[a learned potential, harmonic, at constant volume, on a structure that the potential relaxed and DFT didn't] TiCoP (Pnma): harmonic vibrational heat capacity at T = 298 K using a machine-learning force field (MLFF) = 63.3 J/(mol K)
[PBEsol] body-centered cubic potassium metal (K) (remark: doubtful): isotropically averaged linear thermal expansion coefficient (TEC) at room temperature = 62.57 10⁻⁶/K, overall Grueneisen parameter (T = 300 K) = 1.189, molar heat capacity at constant pressure and 300 K = 27.04 J/(mol K), entropy at 298.15 K = 62.30 J/(mol K) [observed: linear thermal expansion coefficient = 84 10⁻⁶/K (mean, mostly over 0-100 C), Grüneisen parameter = 1.34 (bcc), heat capacity = 29.58 J/(mol K) (298.15 K), standard entropy = 64.7 J/(mol K) (298 K)]
[PBEsol] NaYSe2 (R-3m): frequency of the lowest Γ-point optical mode (negative values denote imaginary frequencies) = 123.1 1/cm, isotropically averaged linear thermal expansion coefficient (TEC) at room temperature = 18.26 10⁻⁶/K, linear thermal expansion coefficient perpendicular to the c axis at room temperature = 13.62 10⁻⁶/K, c-axis coefficient of thermal expansion (CTE) at room temperature = 27.53 10⁻⁶/K, overall Grueneisen parameter (T = 300 K) = 1.390, molar heat capacity at constant pressure and 300 K = 98.16 J/(mol K)
[a learned potential, harmonic, on a structure that the potential relaxed and DFT didn't] Nd(OH)3·2H2O (Pnma): edge ratio ν_high/ν_low of the lowest-lying vibrational band gap predicted by an ML potential (1 for a gapless spectrum) = 1.2, ZPE (MLIP) = 195.3 meV atom⁻¹, MLIP vibrational entropy S_vib at 298 K = 177 J/(mol K)
[a learned potential, harmonic, on a structure that the potential relaxed and DFT didn't] Na2PtCl6 (P21/c), element: Na: edge ratio ν_high/ν_low of the lowest-lying vibrational band gap predicted by an ML potential (1 for a gapless spectrum) = 1.52, ZPE (MLIP) = 32.7 meV atom⁻¹, MLIP vibrational entropy S_vib at 298 K = 313.2 J/(mol K), sodium phonon band centre from a machine-learned interatomic potential = 125 1/cm, single-axis rms vibrational amplitude of sodium at 298 K with a machine learning interatomic potential = 0.192 Å
[LDA] rock-salt PbTe (Fm-3m): isotropically averaged linear thermal expansion coefficient (TEC) at room temperature = 16.29 10⁻⁶/K, overall Grueneisen parameter (T = 300 K) = 1.909, molar heat capacity at constant pressure and 300 K = 50.70 J/(mol K), entropy at 298.15 K = 106.48 J/(mol K) [observed: linear thermal expansion coefficient = 19.8 10⁻⁶/K (300 K), Grüneisen parameter = 2.03 (rocksalt, X-ray diffraction), heat capacity = 50.5 J/(mol K) (298 K), standard entropy = 110 J/(mol K) (altaite, 298.15 K)]
[r²SCAN, harmonic, at constant volume] Ir2ZnAl (Fm-3m), element: Zn: constant-volume heat capacity at 298 K (r2SCAN, harmonic approximation) = 91.6 J/(mol K)
[PBE] B1 potassium bromide (KBr), at 1.5 GPa: isotropically averaged linear thermal expansion coefficient (TEC) at room temperature = 27.61 10⁻⁶/K, overall Grueneisen parameter (T = 300 K) = 1.433, molar heat capacity at constant pressure and 300 K = 50.64 J/(mol K), entropy at 298.15 K = 92.64 J/(mol K) [observed: KBr (Fm-3m) at ambient pressure: heat capacity = 53.62 J/(mol K) (298 K); KBr (NaCl structure, Fm-3m) at ambient pressure: Grüneisen parameter = 1.46 (thermodynamic); KBr (cubic, Fm-3m) at ambient pressure: linear thermal expansion coefficient = 43 10⁻⁶/K (single crystal), standard entropy = 95.9 J/(mol K) (298 K)]